Computed values

La₃Ru₂Cu₂Ge₄ [No. 71] by r2SCAN → electrons per atom (filled shells, La 5d) 2.1, band centre from the Fermi level (filled shells, La 5d) -2.39 eV, electrons per atom (filled shells, La 4f) 0.2, band centre from the Fermi level (filled shells, La 4f) -1.75 eV, electrons per atom (filled shells, Ru 4d) 7.4, band centre from the Fermi level (filled shells, Ru 4d) -2.20 eV
W2SSe3 [P-1] by rVV10 → lowest optical phonon at the zone centre (negative if imaginary) 97.71 cm⁻¹
Rb₃ThCl₇ [No. 8] by r2SCAN+rVV10 shifted to the HSE06 gap → refractive index at long wavelengths 1.62, electronic permittivity 2.63, refractive index at 589 nm 1.64, birefringence at long wavelengths 0.015, birefringence at 589 nm 0.017, Abbe number 45
SrAg [No. 62], (100) surface plane, Sr-terminated, with Ag beneath by r2SCAN → surface energy 0.64 J/m²
BaSrTi2O6 [P4/mmm] by r2SCAN → mean electronic permittivity 5.84; vs measured: Ba0.5Sr0.5TiO3 (alloy, Pm-3m): electronic permittivity 5.37 (298 K, square of refractive index, film deposited at 0% OMR, refractive index squared)
Sc₂Nb [No. 12] by r2SCAN → resistivity times mean free path along worst axis 36.3 ×10⁻¹⁶ Ω m²
interface of β-(AlₓGa₁₋ₓ)₂O₃ (x = 0.25) with β-AlₓIn₁₋ₓGaO₃ (x = 0.75) grown on β-Al₀.₅Ga₁.₅O₃(010) by a dielectric-dependent hybrid with spin–orbit coupling → electron barrier from the first layer into the second 0.0240 eV, calculated first layer's gap 5.58 eV, calculated second layer's gap 5.61 eV
Hf₄GeSe₅ [No. 12] by r2SCAN → interband ε2 (3 eV) 8.9, interband ε2 (5 eV) 7.5
Mg₃WO₆ [No. 14] by r2SCAN → elastic constant (C46) -1.7 GPa
RbSeBr3 [P1] by r2SCAN+rVV10 → energy above hull 80 meV/atom, cohesive energy 2.47 eV/atom, density 4.01 g/cm³
rock-salt CdO by HSE06 → calculated least direct gap 2.27 eV; vs measured: smallest direct gap 2.3 eV (rocksalt, optical band gap)
TiW2Te2Se4 [P3m1] by r2SCAN+rVV10 → volume 23.2 Å³ per atom
Y2Te [Pnma] by r2SCAN+rVV10 → states at Fermi level with spin-orbit coupling 0.70 per eV per atom
Ba₂CdB₂O₆ [No. 12] by PBEsol → volume 13.4 Å³ per atom
LaRh2In [P4/mmm] by r2SCAN → electrons per atom (filled shells, La 5d) 2.2, band centre from the Fermi level (filled shells, La 5d) -3.29 eV, electrons per atom (filled shells, La 4f) 0.3, band centre from the Fermi level (filled shells, La 4f) -2.39 eV, electrons per atom (filled shells, Rh 4d) 8.4, band centre from the Fermi level (filled shells, Rh 4d) -2.55 eV
CsTlTcCl6 [P-31c] by r2SCAN+rVV10 → electrons per atom (filled shells, Cs 5p) 6.0, band centre from the valence band top (filled shells, Cs 5p) -6.76 eV, electrons per atom (filled shells, Tl 6s) 2.0, band centre from the valence band top (filled shells, Tl 6s) -3.21 eV, electrons per atom (filled shells, Tl 6p) 0.7, electrons per atom (filled shells, Tc 4d) 5.1
ZnAl₂Se₂S₂ [No. 5] by r2SCAN → mean on site force constant (Zn) 99 N/m, mean on site force constant (Al) 192 N/m, mean on site force constant (Se) 146 N/m, mean on site force constant (S) 152 N/m
α-B by HSE06 → calculated band gap 2.10 eV; vs measured: B (β (rhombohedral), R-3m): band gap 1.6 eV
C₄H₈K₂N₄NiO₁₀ [No. 14], (11-1) surface plane, terminated by K (out of KHO), with O (out of CHON), half a plane of C₂O₂, H₂O₂, ON, KHO, C, CHN (out of CHON), HO (out of KHO) and HO beneath by r2SCAN+U+rVV10 → surface energy 0.37 J/m²
V₄O₅F₇ [No. 4] by r2SCAN+U → volume 12.3 Å³ per atom
RbPuBr₅ [No. 15] by r2SCAN+rVV10 shifted to the HSE06 gap → refractive index at 589 nm (at 23° from c) 1.99, refractive index at 589 nm (along b) 2.35, refractive index at 589 nm (at 46° from a) 2.59
MgZn2S3 [Cmc21] by r2SCAN → elastic constant (C11) 112 GPa, elastic constant (C12) 56.3 GPa, elastic constant (C13) 45.5 GPa, elastic constant (C22) 112 GPa, elastic constant (C23) 45.9 GPa, elastic constant (C33) 125 GPa
Mo₃Al₈ [No. 12], Mo-site Au (11-fold site), x_Au = 16.7% by WC → density of states within about 0.4 eV of the Fermi level 0.324 states/eV per atom
KFeInF₆ [No. 15] by r2SCAN+U → magnetic moment 0.44 μB per atom
forsterite (Mg₂SiO₄) by HSE06+D3 → volume 10.0 Å³ per atom; vs measured: volume 10.37 Å³/atom (295 K, diffraction)
In₂GaSb₃ [No. 12], (001) surface plane, t_film = 16.8 Å by HSE06 → calculated band gap 0.00 eV
Ca₃Rh(CN)₃ [No. 176] by HSE06 with spin–orbit coupling → undoped Seebeck coefficient (a, 900 K) -503 μV/K, undoped Seebeck coefficient (c, 900 K) -459 μV/K
A-site-ordered perovskite NaCu₃Ru₄O₁₂ by r2SCAN → shear modulus 105 GPa, Young's modulus 273 GPa, Poisson ratio 0.31, density 6.69 g/cm³, hydrostatic bulk modulus 237 GPa, universal anisotropy index 0.41
CdHg2S3 [C2], Zn substituting for Hg, 1 in 8 by HSE06+D3(BJ) (remark: doubtful: it includes the strain energy of another functional's geometry) → substitution energy -0.77 eV
(LaₓGd₁₋ₓ)₂O₃ (x = 0.125) [No. 164], random mixed crystal by r2SCAN → mixing energy 6.1 meV/atom, interaction parameter 0.139 eV per shared site, density 8.22 g/cm³, volume above Vegard's law 0.0 %
MgVCo₄Ga₂ [No. 123] by MACE-MPA-0 (machine-learned potential) (remark: without LO-TO splitting) → highest zone-center phonon 333 cm⁻¹
CS2 [Pa-3], at 1.5 GPa by r2SCAN0 → calculated band gap 4.70 eV